Computed values

ScFe2 (Fd-3m) by r2SCAN => bulk modulus 113 GPa
In₂SbAs (P6̄m2, #187) by HSE06 => computed energy gap 0.0 eV; vs measured: InAs0.50Sb0.50 (alloy, zinc blende, F-43m): band gap = 0.11 eV (film, 5 K, magneto-infrared transmission)